| crystal | symmetry | system | method | remark | result | experimental value |
|---|---|---|---|---|---|---|
| VIrSn | F-43m | - | r²SCAN shifted to the HSE06 gap | - | refractive index at long wavelengths 4.87; electronic permittivity 23.8; refractive index at 589 nm 5.57; onset of direct absorption at 1 per μm 1.68 eV; computed onset above band gap 0.43 eV; onset of direct absorption at 10 per μm 1.68 eV | - |
| Y4AgSe2S | P2/m | - | r2SCAN meta-GGA | - | elastic constant (C11) 120 GPa; elastic constant (C12) 42.9 GPa; elastic constant (C13) 61.2 GPa; elastic constant (C22) 129 GPa; elastic constant (C23) 64.3 GPa; elastic constant (C33) 102 GPa | - |
| trigonal SnSiTe3 | P-31m, no. 162 | - | rMS-RPBEl | doubtful: it includes the strain energy of another functional's geometry | formation energy -0.14 eV per atom | - |
| tetragonal YBi2O4Br | P4/mmm, no. 123 | T/K = 600 | r2SCAN meta-GGA | - | median speed (heat carriers along the best direction) 2.0 km/s; median lifetime (heat carriers along the best direction) 6.4 ps | - |
| β-Li2SO4 | P21/c, no. 14 | T/K = 300 | r2SCAN meta-GGA | - | isochoric heat capacity 2.27 MJ/(m³ K) | - |
| tetragonal AlInP2(112) [zincblende (110)] contacted by hexagonal LaZn5(10-10) | - | - | r²SCAN+rVV10 with HSE06 band edges | this method failed a lab check: a barrier's change between two metals on one substrate | electron barrier 0.96 eV; hole barrier 1.23 eV | - |
| hexagonal Sc2AsTe | P63/mmc, no. 194 | - | DFT (PBEsol) | - | bulk modulus 83 GPa | - |
| orthorhombic BaAl4S7 | Pmn21, no. 31 | n-type conduction | HSE06+SOC | - | Seebeck coefficient at 600 K (doping 1e+18 per cm³) -550 μV/K; Seebeck coefficient at 600 K (doping 1e+19 per cm³) -354 μV/K; Seebeck coefficient at 600 K (doping 1e+20 per cm³) -183 μV/K; Seebeck coefficient at 600 K (doping 1e+21 per cm³) -81 μV/K | - |
| hexagonal Sc6FeSb2 | P-62m, no. 189 | - | r2SCAN meta-GGA | - | interband ε2 (3 eV) 12; interband ε2 (5 eV) 7.7 | - |
| monoclinic C4Cl6Ge2O4Ru | P21/c, no. 14 | under 4 GPa | HSEsol | - | computed band gap 4.24 eV | - |
| Nb2VSi2 | P4/mbm | - | r2SCAN meta-GGA | - | states at the Fermi level per eV per atom of its element (Nb 4d) 0.43; states at the Fermi level per eV per atom of its element (V 3d) 0.95; states at the Fermi level per eV per atom of its element (Si 3p) 0.046 | - |
| La5AlS4 | I4/m | - | r²SCAN+rVV10 | - | permittivity at 633 nm (ε1) -0.90; permittivity at 633 nm (ε2) 7.4 | - |
| rhombohedral BaSr2CaIn4 | R-3m, no. 166 | - | r2SCAN meta-GGA | - | absorption of a small sphere in water (400 to 700 nm) 28 μm²/μm³; absorption of a small sphere in water (700 to 1350 nm) 6.3 μm²/μm³ | - |
| tetragonal LaNiCuGaSn | P4/nmm, no. 129 | - | r2SCAN meta-GGA | - | width of hyperbolic range 0.00 eV; mean interband ε2 from 800 to 2500 nm 31 | - |
| monoclinic Co3Ir5 | C2/c, no. 15 | - | r²SCAN+SOC | - | spin magnetisation 0.84 T | - |
| amorphous Al29.7Hf5.9Sr4O60.4 | - | - | r²SCAN+rVV10 | a learned potential made the glass | harmonic heat capacity (100 K) 0.182 J/(g K); harmonic heat capacity (150 K) 0.295 J/(g K); harmonic heat capacity (200 K) 0.393 J/(g K); harmonic heat capacity (250 K) 0.472 J/(g K); harmonic heat capacity (300 K) 0.534 J/(g K); harmonic heat capacity (400 K) 0.618 J/(g K) | - |
| GeAs2Te4 | R-3m | - | r2SCAN meta-GGA | - | bulk modulus 27 GPa | - |
| Rb2CeBr8 | C2/m | - | r²SCAN+rVV10 | - | volume 40.3 Å³ per atom | - |
| tetragonal LaSe2 | I4/mmm, no. 139 | - | r²SCAN+rVV10 | - | permittivity at 633 nm (ε1) 2.4; permittivity at 633 nm (ε2) 2.0 | - |
| CeSmN2 | R-3m | - | r2SCAN meta-GGA | - | plasma frequency 2.33 eV; rms Fermi velocity 2.47 ×10⁵ m/s; resistivity times mean free path 27.2 ×10⁻¹⁶ Ω m²; lowest plasma frequency 1.96 eV; highest plasma frequency 2.49 eV; resistivity times mean free path along best axis 23.8 ×10⁻¹⁶ Ω m² | - |
| orthorhombic Ge2SnSiO8 | Pmmm, no. 47 | -1% uniaxial deformation along [001] | r2SCAN meta-GGA | - | hole mass (harmonic mean over directions) 1.442 m_e; energy relative to the unstrained cell 1.650 meV/atom; uniaxial stress, positive in tension -4.958 GPa | - |
| rhombohedral Sr3WO6 | R-3, no. 148 | Li on the Sr site (LiSr) | r²SCAN with HSE06 band edges | - | zero phonon line (electron capture at charge 0) 3.14 eV; relaxation energy (electron capture at charge 0) 1.38 eV; mean phonon energy (electron capture at charge 0) 54 meV; lower bound on the Huang Rhys factor (electron capture at charge 0) 25.7; classical barrier to nonradiative capture (electron capture at charge 0) 0.57 eV; emission peak if radiative (electron capture at charge 0) 1.76 eV | - |
| iridium substitution for nickel at the NiSi(001)/Si(001) interface | - | 1.12×10¹⁴ cm⁻² | r2SCAN meta-GGA | an idealized interface; this method failed its lab check | shift of the electron barrier (doped less clean) 0.01 eV | - |
| triclinic Ba3NbO6 | P1, no. 1 | - | r2SCAN meta-GGA | - | electron mass (at 35° from the normal to the ab plane) 3.4 m_e; electron mass (at 37° from c) 29 m_e; electron mass (at 15° from a) 32 m_e | - |
| monoclinic VP2O7 | P21, no. 4 | - | r²SCAN+U shifted to the HSE06 gap | - | refractive index at long wavelengths 1.82; electronic permittivity 3.30; refractive index at 589 nm 1.88; birefringence at long wavelengths 0.116; birefringence at 589 nm 0.138; Abbe number 15 | - |
| amorphous Si50P26B24 oxide | - | - | r²SCAN+rVV10 | a learned potential made the glass; the cells have voids | harmonic heat capacity (100 K) 0.277 J/(g K); harmonic heat capacity (150 K) 0.424 J/(g K); harmonic heat capacity (200 K) 0.552 J/(g K); harmonic heat capacity (250 K) 0.661 J/(g K); harmonic heat capacity (300 K) 0.754 J/(g K); harmonic heat capacity (400 K) 0.900 J/(g K) | - |
| trigonal AcBiTiO6 | P-31c, no. 163 | - | r2SCAN meta-GGA | - | formation energy -2.55 eV per atom | - |
| tetragonal Zr2InBi2 | P4/mbm, no. 127 | - | r²SCAN+rVV10 | - | states at Fermi level with spin-orbit coupling 0.59 per eV per atom | - |
| monoclinic Rb2YPaTe4 | P2/m, no. 10 | - | r²SCAN+rVV10 | - | states at Fermi level with spin-orbit coupling 0.33 per eV per atom | - |
| hexagonal Sc5Ga3 | P63/mcm, no. 193 | - | r2SCAN meta-GGA | - | formation energy -0.59 eV per atom | formation enthalpy = -475 kJ/mol (by high-temperature direct synthesis calorimetry) |
| tetragonal ordered Sc0.5Al0.5N | P4/mmm, no. 123 | - | vdW-DF3-opt1 | - | computed band gap 0.67 eV | - |
| orthorhombic InGa4P4As | Imm2, no. 44 | Ge on the Ga site (GeGa) (site 3 of 4), 1 out of 12 | HSE06 hybrid DFT | - | substitution energy 1.96 eV | - |